DFT results

Within DFT-r2SCAN, the Hf 4f core level of HfO2 (P42/nmc) (reference: hafnium, in space group 194) is found to have a binding energy from the valence band top of 14.19 eV, a binding energy shift of -0.01 eV, an initial state part of the shift of -1.92 eV and a screening part of the shift of 1.91 eV. Within DFT-r2SCAN, V2Co3Si (P63/mmc) is found to have a permittivity at 633 nm (ε1) of 5.2 and a permittivity at 633 nm (ε2) of 29. Within DFT-r2SCAN, Mg4P6N12Se (I-43m, no. 217) (at 600 K) is found to have an isotopically pure lattice thermal conductivity of 14 W/(m K), an isochoric heat capacity of 2.76 MJ/(m³ K), a heat capacity weighted anharmonic linewidth percent of frequency of 1.3 and a cubic forces at classical thermal displacements percent of harmonic of 16. Rb2Sn2SbAs (P3m1) was studied in r²SCAN+rVV10, where its electrons per atom (filled shells, Sb 5s) equals 1.6, its band centre from the valence band top (filled shells, Sb 5s) equals -8.97 eV, its electrons per atom (filled shells, Sb 5p) equals 3.7, its band centre from the valence band top (filled shells, Sb 5p) equals -2.31 eV, its electrons per atom (filled shells, As 4s) equals 1.7 and its band centre from the valence band top (filled shells, As 4s) equals -10.65 eV. Within DFT-r2SCAN, SmCuW2O8 (P-1, no. 2) is found to have an electron Frohlich coupling of 4.46, an electron polaron binding of 248 meV, a hole Frohlich coupling of 5.17, a hole polaron binding of 294 meV and a mean longitudinal polar phonon of 52 meV. Co2IrO6 (P42/mnm) was studied in r²SCAN+U, where its energy above hull equals 7 meV/atom, its density equals 8.05 g/cm³ and its formation energy with spin-orbit coupling equals -1.049 eV/atom. ScSi (Pnma) was studied in DFT-PBEsol, where its volume equals 17.6 Å³/atom. The B 1s XPS peak of LaIr4B4 (P42/n, no. 86) (reference: ZrB2, in space group 191) was studied in DFT-r2SCAN, where its binding energy from the Fermi level equals 188.52 eV, its binding energy shift equals 0.62 eV, its initial state part of the shift equals 0.76 eV and its screening part of the shift equals -0.14 eV. Dy3CuO (Cmcm, no. 63) was studied in DFT-r2SCAN, where its phonon-limited resistivity at 300 K along the best direction in r2SCAN, with any correction for spin-orbit coupling equals 50.56 μΩ cm. Within DFT-r2SCAN, La8Ir3PtAu4 (R-3m, no. 166) is found to have a states at the Fermi level of 0.54 per eV per atom. Within DFT-PBEsol, UGa3 (P4/mmm) (remark: not the ground state) is found to have a volume of 18.4 Å³/atom. In experiments on UGa3 (Pm-3m), the volume is 19.16 Å³/atom (diffraction). MoxW1−xSe2 (x = 0.5)/MoSeS bilayer was studied in r²SCAN+rVV10 with HSE06 band edges (remark: this method failed a lab check: barrier for holes), where its hole barrier from the lower sheet into the upper equals -0.832 eV. CaPt2Ge2 (P4/nmm, no. 129) was studied in DFT-r2SCAN (remark: elastically unstable), where its elastic constant (C11) equals 159 GPa, its elastic constant (C12) equals 72.2 GPa, its elastic constant (C13) equals 113 GPa, its elastic constant (C33) equals 175 GPa, its elastic constant (C44) equals 34.1 GPa and its elastic constant (C66) equals -2.3 GPa. Within DFT-HSE06, Ba2AlH7 (C2/c) is found to have an electronic permittivity of 3.92, a refractive index of 1.98, a birefringence of 0.047, a reflectance below the gap of 0.108 and an electronic polarisability of 16.6 Å³ per formula unit. Within DFT-r2SCAN, Sr5CaAg4In2 (C2/m, no. 12) is found to have a lowest optical phonon at the zone centre (negative if imaginary) of -36.39 cm⁻¹. MgMn5Pd6 (Cmmm, no. 65) was studied in DFT-r2SCAN, where its nearest neighbours (Mn–Pd) equals 2.68 Å and its nearest neighbours (Mg–Pd) equals 2.71 Å.